PET-OMAD-S+D3(BJ) (machine-learned potential) gives a two-dimensional crystal of Sb₂SeTe₂ in R3m (layer count 1) an energy of cleavage of 0.79 J/m².
DFT-r2SCAN predicts that K₂NaBF₆ in Fm3̄m has a static εr of 12.0.
HSE06@PBE gives GaAlO3 in R3m (+1.5% biaxial strain in the (0001) plane, other dimensions held) a calculated band gap of 3.43 eV. Experiment gives GaAlO3 (alloy, R-3c) a band gap of 6.45 eV (film, XPS energy-loss onset).
r²SCAN+rVV10 predicts that AgTe₂ in P3̄m1 has a max. eigenvalue of the ωp tensor of 7.79 eV and a plasma frequency averaged over directions in the layer plane of 6.48 eV.
DFT-HSE06 predicts that CaYCuS₃ in Cmcm has a V/N of 20.6 Å³/atom.
DFT-HSE06 gives Mg₃O(CN₂)₂ in P3̄m1 a calculated band gap of 4.98 eV.
DD-r²SCANH gives LiAlF4 in I-4m2 an energy by which the lowest direct gap exceeds the band gap with the DD-r2SCANH functional of 0.39 eV.
DFT-r2SCAN gives rock-salt niobium(IV) carbide (biaxial ε∥ = +0.8%, (111) plane) (remark: without LO-TO splitting) a highest phonon wavenumber at q = 0 (without LO–TO splitting) of 503 cm⁻¹. In the lab, unstrained NbC (Fm-3m) shows a zone-centre TO phonon of 17 THz (zone-centre optical mode, TO and LO not distinguished).
DFT-PBE predicts that a (112̄0)-oriented CdZnSSe surface in P3m1 (6.1 Å thick layer) has an average nearest-neighbour interatomic distance of 2.410 angstrom, a film thickness measured between the outermost atomic centers of 4.706 angstrom and a shortest interatomic distance of 2.292 angstrom.
r²SCAN+U predicts that Cs₃CoO₄ in I4̄2m has a maximum local magnetic moment of 2.37 μ_B, a magnetisation μ0M of 0.00 T and an energy gain of the FM state over the most stable alternative spin configuration of -4 meV per magnetic atom.
PBEsol+DMFT at 600 K with a fixed double counting, paramagnetic gives Mo₃Be₈Al in R3m an Eg (DMFT, paramagnetic) of 0.0 eV, a m*/m_DFT from DMFT of 1.1, a DMFT Sommerfeld coefficient per mole of formula units of 15.4 mJ/(mol K²), a largest single-axis instantaneous local moment from dynamical mean-field theory of 1.72 μ_B and a maximum single-axis long-lived local moment of the paramagnetic phase from DMFT of 0.2 μ_B.
DFT-r2SCAN gives AgCuSn₂ in P3̄m1 a formation energy from the elements of 0.05 eV/atom.
HSE06@PBE gives Ga₂AlAs₃ in I4̄m2 a calculated minimum vertical band gap of 1.629 eV.
DFT-r2SCAN predicts that KBS₃ in P2₁/c has a magnetic moment of 0.00 μB/atom.
r²SCAN+rVV10 predicts that RbKTiSe3 in Cmcm has a calculated band gap of 1.34 eV.
r²SCAN with independent particles and G0W0's gap, where absorption reaches 1 per μm predicts that AgNbMoO6 in P21 (gap: G0W0, wavelength: 589, thickness: 500) (remark: by direct transitions alone, 0.11 eV above the indirect gap) has a photon energy at which the absorption coefficient reaches 1 μm⁻¹ of 3.67 eV.
DFT-r2SCAN predicts that Cs₄Pb₂Sn₇ in Imm2 has a formation energy from the elements of -0.30 eV/atom.
LDA+U predicts that geikielite (magnesium titanium trioxide) in R3̄ has a V/N of 10.2 Å³/atom. As measured, it has a volume of 10.26 Å³/atom (diffraction).
r²SCAN+U gives FeO(OH) in Cc a mass density of 2.82 g/cm³. As measured, FeO(OH) (goethite, Pnma) has a density of 4.28 g/cm³ (natural mineral, given as specific gravity).
DFT-r2SCAN gives Tl₂Ba₂O₅ in Pnma a static εr of 19.8.
r²SCAN+U gives La₂FeVO₆ in P2₁/c a magnetic moment of 0.30 μB/atom.
DFT-r2SCAN predicts that ScNi in Pm3̄m has a formation energy from the elements of -0.47 eV/atom. As measured, it has a formation enthalpy of -89.3 kJ/mol (by direct synthesis calorimetry).
DFT-HSE06 gives TlAlI4 in I-4 a calculated band gap of 3.97 eV.
r²SCAN+rVV10 gives LiF·H₂O in P2 a mass density of 1.91 g/cm³ and a cohesive energy Ec of 3.87 eV/atom.
PET-OMat-S (machine-learned potential) gives hcp yttrium in P6₃/mmc (biaxial ε∥ = +0.5%, (0001) plane) a lowest optical-branch frequency at the BZ center (negative for an imaginary mode) of 78.76 cm⁻¹.
DFT-r2SCAN predicts that BaPdBr₆ in R3̄ (element: Br) has a main component Vzz of the bromine EFG tensor of 54.25 10²¹ V/m², a bromine quadrupole asymmetry parameter of 0.23, a ⁷⁹Br nuclear quadrupole coupling constant of 404.9 MHz and a ⁷⁹Br NQR frequency of 204.2 MHz.
DFT-PBEsol gives TiIr₃ in I4/mmm a direction-averaged resistivity scaling figure of merit (ρ0λ) of 8.729 10⁻¹⁶ Ω m², a resistivity–mean free path product in the basal plane of 8.865 10⁻¹⁶ Ω m², a c-axis resistivity–mean free path product of 8.468 10⁻¹⁶ Ω m², a ν_VRH of 0.254, a longitudinal acoustic velocity (polycrystalline average) of 5.589 km/s and an isotropic aggregate VS of 3.207 km/s.
DFT-r2SCAN gives LiPd₂H₂ in Immm a V/N of 9.6 Å³/atom.
DFT-PBEsol predicts that Ru₂AlSi in P4/mmm (m/n superlattice, m = 1, n = 1) has a mass density of 8.438 g/cm³, an average nearest-neighbour interatomic distance of 2.522 angstrom, a length of lattice vector a of 2.929 angstrom, a cell length c of 5.900 angstrom, an average nearest-neighbor distance around Al (CN = 8) of 2.587 angstrom and an average nearest-neighbor distance around Si (CN = 8) of 2.500 angstrom.
DFT-PBEsol predicts that Na₂BrF in P4/mmm has a modulus of rigidity (Hill average) of 15.78 GPa, a Hill-averaged Young's modulus of 39.65 GPa, a maximum zone-centre phonon frequency ω_max of the modelled cell of 271.4 cm⁻¹, a ν_VRH of 0.256, a longitudinal acoustic velocity (polycrystalline average) of 4.057 km/s and an isotropic aggregate VS of 2.323 km/s.
PET-OMat-S+D3(BJ) (machine-learned potential) predicts that cubic indium monophosphide in F4̄3m (biaxial ε∥ = -0.75%, (001) plane) has a κl,avg (300 K) of 65.06 W m⁻¹ K⁻¹, a κL (⊥ c, 300 K) of 63.12 W m⁻¹ K⁻¹, a c-axis lattice thermal conductivity at 300 K of 68.92 W m⁻¹ K⁻¹ and a mean κ_lat of the monoisotopic crystal at T = 300 K of 65.70 W m⁻¹ K⁻¹. Experimentally, InP (F-43m) has a thermal conductivity of 0.68 W/(cm K) (300 K, n-type). Experimentally, unstrained InP (zincblende, F-43m) has a thermal conductivity of 70 W/(m K) (298 K).
DFT-PBE gives Mn₂PdSn in F4̄3m a V/N of 16.1 Å³/atom.